Within DFT (PBEsol), antifluorite lithium sulphide (Li2S) is found to have a linear CTE α_avg (300 K) of 21.65 10⁻⁶/K, an average Grüneisen parameter at room temperature of 1.209, an isobaric heat capacity at room temperature of 63.78 J/(mol K) and an absolute entropy at 298.15 K of 58.83 J/(mol K). Measurements on Li2S (Fm-3m) find a standard entropy of 60.7 J/(mol K) (cubic, 298 K).

Ir3Rh in Pm-3m, cubic was studied in DFT (PBEsol), where its linear CTE α_avg (300 K) equals 6.419 10⁻⁶/K, its average Grüneisen parameter at room temperature equals 2.434, its isobaric heat capacity at room temperature equals 99.20 J/(mol K) and its absolute entropy at 298.15 K equals 135.72 J/(mol K). Experiment gives Ir0.75Rh0.25 (alloy, Fm-3m) a linear thermal expansion coefficient of 7.63 10⁻⁶/K (295 to 403 K, push-rod dilatometry).

Nowotny–Juza lithium zinc nitride (LiZnN) was studied in DFT (PBEsol), where its linear CTE α_avg (300 K) equals 13.21 10⁻⁶/K, its average Grüneisen parameter at room temperature equals 1.514, its isobaric heat capacity at room temperature equals 58.20 J/(mol K) and its absolute entropy at 298.15 K equals 53.25 J/(mol K).

Within DFT (LDA), rock-salt cesium hydride (CsH) (remark: doubtful) is found to have a linear CTE α_avg (300 K) of 22.66 10⁻⁶/K, an average Grüneisen parameter at room temperature of 0.718, an isobaric heat capacity at room temperature of 39.24 J/(mol K) and an absolute entropy at 298.15 K of 70.60 J/(mol K). Experiment gives CsH (Fm-3m) a heat capacity of 40.6 J/(mol K) (298 K).

Within PET-OMAD-S (machine-learned potential), Hf3NbC4 in Pm-3m is found to have a linear CTE α_avg (300 K) of 6.201 10⁻⁶/K, an average Grüneisen parameter at room temperature of 1.745, an isobaric heat capacity at room temperature of 152.80 J/(mol K) and an absolute entropy at 298.15 K of 156.88 J/(mol K).

B1 calcium sulphide (CaS) (at 2 GPa) was studied in DFT (PBE), where its linear CTE α_avg (300 K) equals 12.40 10⁻⁶/K, its average Grüneisen parameter at room temperature equals 1.434, its isobaric heat capacity at room temperature equals 46.66 J/(mol K) and its absolute entropy at 298.15 K equals 55.48 J/(mol K). In experiments on CaS (Fm-3m) at ambient pressure, the heat capacity is 47.4 J/(mol K) (single crystal, 298 K) and the standard entropy is 57 J/(mol K) (single crystal). In experiments on CaS (cubic, Fm-3m) at ambient pressure, the linear thermal expansion coefficient is 14.8 10⁻⁶/K (273 to 1123 K).

MgAuSb in F-43m, cubic was studied in PET-OMAD-S (machine-learned potential), where its linear CTE α_avg (300 K) equals 18.50 10⁻⁶/K, its average Grüneisen parameter at room temperature equals 2.200, its isobaric heat capacity at room temperature equals 74.55 J/(mol K) and its absolute entropy at 298.15 K equals 120.30 J/(mol K).

Within PET-OMAD-S (machine-learned potential), 3C-silicon carbide (SiC) in F-43m, cubic (at 2 GPa) is found to have a linear CTE α_avg (300 K) of 2.241 10⁻⁶/K, an average Grüneisen parameter at room temperature of 0.675, an isobaric heat capacity at room temperature of 27.20 J/(mol K) and an absolute entropy at 298.15 K of 17.250 J/(mol K). In experiments on SiC (cubic, beta, F-43m) at ambient pressure, the standard entropy is 16.61 J/(mol K) (298.15 K). In experiments on SiC (phase not stated) at ambient pressure, the Grüneisen parameter is 0.76 (high-temperature value, thermal expansion). In experiments on SiC (β (3C), F-43m) at ambient pressure, the heat capacity is 26.8 J/(mol K) (single crystal). In experiments on SiC (β, F-43m) at ambient pressure, the linear thermal expansion coefficient is 4.7 10⁻⁶/K (whisker).